Simulation summary

crystal; space group; system; functional; result; experiment
Fe5Sb(PO4)6; P1; -; r2SCAN+U; "elastic modulus c11 185 GPa; elastic modulus c12 115 GPa; elastic modulus c13 115 GPa; elastic modulus c22 204 GPa; elastic modulus c23 106 GPa; elastic modulus c33 219 GPa"; -
OsOF3; Cmcm; -; r2SCAN+rVV10; "average Bader charge of Os 2.64 e; average Bader charge of O -0.81 e; average Bader charge of F -0.61 e"; -
Ba5Ga5As; P-6m2; -; r2SCAN meta-GGA; "shear modulus 22.1 GPa; Young's modulus E 54.6 GPa; Poisson's ratio 0.24; ρ 5.65 g cm⁻³; incompressibility K 34.4 GPa; AU 0.13"; -
ZrMo3S5Te3; P3m1; -; rVV10; minimum optical phonon frequency ω_min at the Γ point (imaginary modes negative) 15.19 cm-1; -
Cu3Ag2Ga8; P2/m; -; r2SCAN meta-GGA; "reflectance (λ = 450 nm) 75 %; reflectance (λ = 550 nm) 75 %; reflectance (λ = 633 nm) 76 %; reflectance (λ = 650 nm) 76 %"; -
Rb2Bi2Ga2O7; P-3m1; -; r2SCAN meta-GGA; "E_hull 1 meV atom⁻¹; cohesive energy (E_coh) 4.17 eV per atom; ρ 5.48 g cm⁻³; E_form (SOC) -1.681 eV per atom"; -
Fe3AsO6; Cm; -; r2SCAN+U; "ρ 3.74 g cm⁻³; E_compound − E_competing phases 196 meV atom⁻¹"; -
C10H4N4S4; P21/c; at 4 GPa; r2SCAN+rVV10; computed lowest direct bandgap 1.381 eV; C10H4N4S4 (P21/c) at ambient pressure: optical gap 2.61 eV (powder, diffuse reflectance)